First-principles data

At the r2SCAN+rVV10 level, P4N4F8 [P2_1/c] shows a mean Bader charge (P) of 3.85 e, a mean Bader charge (N) of -2.21 e and a mean Bader charge (F) of -0.82 e. According to r²SCAN, K2Li2ThS4 [C2/m] has a field gradient Vzz (K) of -0.44 ×10²¹ V/m², a field gradient's asymmetry (K) of 0.76, a quadrupole coupling size (K) of 0.636 MHz, a highest NQR line (K) of 0.347 MHz, a field gradient Vzz (Li) of 0.04 ×10²¹ V/m² and a field gradient's asymmetry (Li) of 0.88. At the r2SCAN+U level, CaTi2O4-type Fe3O4 shows a shear modulus of 79.8 GPa, a Young's modulus of 211 GPa, a Poisson ratio of 0.32, a density of 5.56 g/cm³, a hydrostatic bulk modulus of 196 GPa and a universal anisotropy index of 0.56. When Fe3O4 (magnetite, Fd-3m) is measured, the Young's modulus is 219 GPa and the Poisson's ratio is 0.26 (isotropic polycrystalline average). When Fe3O4 (magnetite, inverse spinel, Fd-3m) is measured, the shear modulus is 60.3 GPa (single crystal, VRH average from single-crystal constants, GHz ultrasonic interferometry). When Fe3O4 (spinel, Fd-3m) is measured, the density is 5.24 g/cm³ (293 K) and the bulk modulus is 198 GPa (300 K, powder XRD equation of state). At the r²SCAN level, Fr8ZrSnTe8 [Amm2] shows a mean electron mass of 0.77 m_e. At the r²SCAN level, Ru2SnGe [P4/mmm] shows a colour CIELAB (L*) of 78, a colour CIELAB (a*) of -6, a colour CIELAB (b*) of 3 and a colour CIELAB (C*) of 7. According to r2SCAN shifted to the HSE06 gap, KAsSeO6 [P312] has a refractive index at long wavelengths of 1.75, an electronic permittivity of 3.07, a refractive index at 589 nm of 1.78, a birefringence at long wavelengths of 0.083, a birefringence at 589 nm of 0.091 and a Abbe number of 45. At the r2SCAN+rVV10 level, C18H34MnN4O14 [P-1] shows an electron density of states mass of 6.1 m_e, an effective density of conduction states at 300 K of 3.8e+20 per cm³, a distance to the next conduction band of its spin of 0.20 eV, a distance to the conduction bottom of the other spin of 0.00 eV, a hole density of states mass of 11 m_e and an effective density of valence states at 300 K of 9.2e+20 per cm³. According to HSEsol, MnCu2Ga [Fm-3m] has a lowest optical phonon at the zone centre (negative if imaginary) of 141.9 cm⁻¹. At the r²SCAN level, Na2NiOsO6 [P2_1/c] shows a Neel temperature of 131 K, a mean field temperature of 171 K, a Curie Weiss temperature of -201 K, a magnon bandwidth of 50 meV and a fastest magnon speed of 33 km/s. According to r2SCAN+rVV10, BaSnP2Se8 [P-3] has a mean Bader basin volume (Ba) of 28.4 Å³, a mean Bader basin volume (Sn) of 18.0 Å³, a mean Bader basin volume (P) of 15.3 Å³ and a mean Bader basin volume (Se) of 29.9 Å³. According to PBEsol+DMFT at 600 K with a fixed double counting, Cu4Co5Se8 [P4/mmm] (double counting: fixed, bands: pbesol, kelvin: 600) has a magnetic ions' share of the states at the poorer edge of the gap by DMFT, taken as 0 if there is no gap or a wide band sets it of 0.00 %. At the r²SCAN level, NaVIO6 [P312] shows an energy above hull of 98 meV/atom, a cohesive energy of 4.07 eV/atom, a density of 4.27 g/cm³ and a formation energy with spin-orbit coupling of -1.393 eV/atom. At the r2SCAN+SOC level, electrons in the conduction band of Na2Se2 [P6_3/mmc] (remark: The undoped crystal's own electrons and holes change the coefficient by 10 μV/K or more up to 10¹⁸ per cm³ at 900 K, and the second set's often at heavier doping and lower temperature too. Those values hang on the gap, and on giving electrons and holes the same relaxation time. r2SCAN usually makes a gap too narrow. HSE06 gives these bands a gap of 1.27 eV) shows a highest power factor over relaxation time (300 K) of 2.2 ×10¹⁰ W/(m K² s). At the r2SCAN+rVV10 level, C3H3KN10O2 [P-1] shows an energy of formation of -0.10 eV/atom. At the r²SCAN level, NbVO5 [P4/nmm] shows an electron mass (in the ab plane) of 0.68 m_e and an electron mass (along c) of 24 m_e. At the HSE level, N on O's site in Y2OS2 [P21/c] (remark: further charges may be stable) shows a transition level above valence band (+3/+1) of 0.36 eV, a transition level below conduction band (+3/+1) of 3.22 eV, a transition level above valence band (+1/-1) of 0.98 eV and a transition level below conduction band (+1/-1) of 2.60 eV. At the r2SCAN+SOC level, LaMgAuTe3 [P2_1/m] shows a valence spin splitting of 0.00 meV, a valence spin splitting coefficient α of 0.00 eV Å, a conduction spin splitting of 0.00 meV and a conduction spin splitting coefficient α of 0.00 eV Å. At the GGA-PBEsol level, Ti10VCr [P-62m] (SL with (m, n) = (1, 1)) shows an energy of formation of 0.11 eV/atom. At the r2SCAN+U shifted to the HSE06 gap level, tavorite-type V(PO4)F shows a refractive index at 589 nm (at 58° from a) of 1.81, a refractive index at 589 nm (along b) of 1.98 and a refractive index at 589 nm (at 30° from c) of 2.26. At the GGA-PBEsol level, InSn [P4/mmm] (at 1 gigapascals) shows a lowest optical phonon at the zone centre (negative if imaginary) of 25.56 cm⁻¹. According to rVV10, a sheet of Y2GeCl2 [R-3m] (1 layer) has a cleavage energy of 0.26 J/m2. According to r²SCAN, Sr3YIrO6 [R-3c] has a Frohlich coupling (hole) of 5.0 and a Frohlich coupling (electron) of 3.9. According to r2SCAN with HSE06 band edges, Ta-site Zr in B-Ta2O5 has a transition level above valence band (+1/0) of 0.79 eV, a transition level below conduction band (+1/0) of 3.90 eV, a transition level above valence band (0/-1) of 0.83 eV and a transition level below conduction band (0/-1) of 3.86 eV. According to r2SCANh, Sr2ScO3Cl [P4/nmm] has a calculated smallest direct gap of 5.692 eV.